PBEsol predicts that SrAuCuSi2 (space group I-4m2, no. 119) (-0.8% uniaxial strain along [001]) (remark: without LO-TO splitting) has a top zone-centre optical mode of 383 cm-1.
r²SCAN gives CdP4 (space group P2_1/c, no. 14) (remark: without LO-TO splitting) a top zone-centre optical mode of 479 cm-1.
PET-MAD-S 1.6+D3(BJ) (machine-learned potential) gives beta-PbO2 (space group P4_2/mnm, no. 136) (+1.5% biaxial strain in the (110) plane) (remark: without LO-TO splitting) a top zone-centre optical mode of 626 cm-1. As measured, unstrained PbO2 (P42/mnm) has a highest zone-centre phonon of 653 cm⁻¹ (Raman).
BEEF-vdW predicts that ZrAuCuIn (space group F-43m) (remark: without LO-TO splitting) has a top zone-centre optical mode of 145 cm-1.
PET-OMat-S (machine-learned potential) gives Al2B2N2SbAs (space group Cm, no. 8) (remark: without LO-TO splitting) a top zone-centre optical mode of 791 cm-1.
PET-MAD-S 1.6 (machine-learned potential) gives CuSnBi (space group P6_3mc, no. 186) (at 4 GPa) (remark: without LO-TO splitting) a top zone-centre optical mode of 182 cm-1.
r²SCAN+rVV10 predicts that Cd3GeI8 (space group R-3m, no. 166) (+1% biaxial strain in the (0001) plane, other dimensions held) (remark: without LO-TO splitting) has a top zone-centre optical mode of 150 cm-1.
SevenNet-l3i5 (machine-learned potential) predicts that Au6Cu (space group P4/mmm, no. 123) (remark: without LO-TO splitting) has a top zone-centre optical mode of 142 cm-1.